Computed values

NbWN2Cl2 (Cm), sheet, 2 layers by PBE+D3(BJ) -> cleavage energy 0.63 J/m2
InGaS2 (R3m) by DFT-r2SCAN -> magnetic moment 0.00 μB/atom
Pd3H4 (R-3m) by r²SCAN+rVV10 -> spin polarisation of the current, negative for the minority spin 0.0 %, root-mean-square Fermi velocity 8.96 10⁵ m/s, lowest plasma frequency of any direction 6.63 eV, resistivity times mean free path 10.1 10⁻¹⁶ Ω m², resistivity times mean free path, along the best axis 9.8 10⁻¹⁶ Ω m², resistivity times mean free path, along the worst axis 10.8 10⁻¹⁶ Ω m²
YCoC2 (Amm2) by DFT-r2SCAN -> magnetic moment 0.00 μB/atom
cubic perovskite cesium lead iodide by r²SCAN+rVV10 -> calculated least direct gap 1.58 eV
Ba2Au15As2 (C2/m), NM calculation by DFT-r2SCAN -> density 14.03 g/cm³, cohesive energy 3.48 eV/atom, states at Fermi level 0.301 per eV per atom
Th6C (C2/m) by DFT-r2SCAN -> mean ε2 of the transitions between bands from 800 to 2500 nm 73.1, mean absorption of a small sphere in water from 700 to 1350 nm 2.7 μm² per μm³, mean absorption of a small sphere in water from 400 to 700 nm 9.5 μm² per μm³
VNi6Al (P4/mmm) by DFT-r2SCAN -> density 8.21 g/cm³, energy above competing phases -10 meV/atom, cohesive energy 4.87 eV/atom, states at Fermi level 0.15 per eV per atom
Zn(NH3)CN2 (P2_12_12_1) by r²SCAN+rVV10 -> strongest infrared line 2107 cm⁻¹, strength of the strongest infrared line 1700 km/mol per formula unit, strength per volume of all the infrared lines 67.65 km/mol per Å³, share of the strongest infrared line in the strength of all 30 %, highest vibration at Γ, without the longitudinal shift 3483 cm⁻¹
SnB2O3F2 (P31m) by DFT-PBE -> calculated least direct gap 4.68 eV
platinum triiodide (C2/c) by DFT-HSE06 -> calculated band gap 1.01 eV
ordered As2Te1.5S1.5 (P2_1) by r²SCAN+rVV10 -> static dielectric constant 13.6
TiCu (Pmma) by SevenNet-0 (machine-learned potential) (remark: doubtful: it relaxed to a cell whose proportions differ from the given one's by over 8%) -> volume 14.5 Å³/atom [experiment: TiCu (P4/mmm): volume = 14.08 Å³/atom (diffraction)]
NiMnPo2O6 (R3) by r²SCAN+U -> calculated band gap 2.31 eV
Li3AgS2 (P42/mcm) by DFT-r2SCAN -> density 3.04 g/cm³, energy above competing phases 21 meV/atom, cohesive energy 3.40 eV/atom
Ba2PbSbO6 (Fm-3m) by DFT-r2SCAN -> least plasma energy over polarisations 2.98 eV, share of sunlight that a flat surface absorbs 70 %, transmittance of daylight through a film 200 nm thick 44 %
HgI2 (Pna21) by r²SCAN+D4 -> formation energy -0.34 eV/atom [experiment: HgI2 (α (red, tetragonal), P42/nmc): formation enthalpy = -105.4 kJ/mol (298.15 K)]
W2Ta (P-3m1) by DFT-PBEsol -> lowest optical phonon at the zone centre (negative if imaginary) 152.5 cm⁻¹, resistivity from phonons at 300 K (in the basal plane) 3.838 μΩ cm, resistivity from phonons at 300 K (along c) 3.895 μΩ cm, electron-phonon coupling constant λ 0.187, electrons' mean free path at 300 K 23.64 nm
YRu2 (111) (Fd-3m) by RPBE (remark: on (111), nearest to Ru) -> barrier to splitting gaseous N2 in RPBE 0.12 eV, barrier to splitting adsorbed N2 in RPBE 1.07 eV, transition-state energy for splitting N2 in RPBE 0.12 eV, energy of N2's fragments side by side in RPBE -0.61 eV
SrGa2As2 (R-3m) by r²SCAN+rVV10 -> formation energy -0.78 eV/atom
ordered Sn0.5Ge0.25Si0.25 (P-4m2) by RPBE -> volume 29.7 Å³/atom
ordered W0.75Mo0.25Se0.5Te1.5 (Pm), under biaxial strain of -1% in the (001) plane by rVV10 -> density of states within about 0.4 eV of the Fermi level 0.283 states/eV per atom
As2O (Pmmn) by r²SCAN+rVV10 -> volume 20.9 Å³/atom
ordered Na0.5Li0.5NbO3 (P-31c) by DFT-HSE06 -> calculated band gap 5.56 eV